First-principles data

AsAuMg [P63mc, #186] / r²SCAN / atomic volume: 20 Å3/atom
BiMg3Sb [C2/m, #12] / GGA-PBEsol / mean Sb–neighbor distance (7 nearest neighbors): 2.975 Å / mean Bi–neighbor distance (7 nearest neighbors): 2.995 Å
CaGaO [P4/nmm, #129], on the lattice of CaGaN / GGA-PBEsol / (ρλ)_c: 28.80 10⁻¹⁶ Ω m²
Ag4Se5Sn3 [C2, #5] / GGA-PBE / calculated density: 6.52 g cm⁻³ / energy above the lowest-energy combination of other phases: 35 meV per atom / cohesive energy: 2.96 eV per atom
Br6MnNaW [P312, #149] / r²SCAN+U / atomic volume: 27 Å3/atom
Ca3O7Ti2 [Cmc21, #36] / r²SCAN+rVV10 / calculated density: 3.85 g cm⁻³ / energy above the lowest-energy combination of other phases: 12 meV per atom / cohesive energy: 6.50 eV per atom [lab value: density 3.75 g/cm³ (annealed at 1200 C)]
ScYGaN3 [P3m1] / PET-OMAD-S (machine-learned potential) (remark: without LO-TO splitting) / highest-frequency Γ mode without LO–TO splitting: 627 cm⁻¹
GaAl2P2As [P3m1] / LDA / harmonic mean of the directional hole effective masses: 0.266 m₀
AlInP2 [P-4m2, #115], -2.4% uniaxial strain along [100] / r²SCAN / atomic volume: 23 Å3/atom
SnSe grown at 300 °C with anion share 1, incorporating 30% SnS and 10^18.57 sodium atoms per cm³ / VASP (PBEsol with hybrid band edges) / base-10 logarithm of the hole concentration per cm³: 18.59 / log10 of the solubility limit in cm⁻³: 19.51 / supersaturation Δμ: -0.223 eV
NiRaSi (101) [Pnma, #62], no spin / r²SCAN / WF: 1.9 eV
F4GaK3 [R3m, #160] / r²SCAN+rVV10 / atomic volume: 18 Å3/atom
Lu2O6W [P2/c, #13] / DD-r²SCANH with spin-orbit coupling / theoretical band gap: 5.5 eV
alpha-CuGaO2 / B3LYP / theoretical band gap: 2.9 eV [lab value: band gap 2.55 eV (powder, optical absorption)]
CoO4Ta [C2/m, #12] / r²SCAN+U / calculated density: 7.16 g cm⁻³
LiRu3Th2 [R-3m, #166] / r²SCAN / calculated density: 11.65 g cm⁻³ / energy above the lowest-energy combination of other phases: 177 meV per atom / cohesive energy: 5.58 eV per atom / density of states at the Fermi energy: 0.70 per eV per atom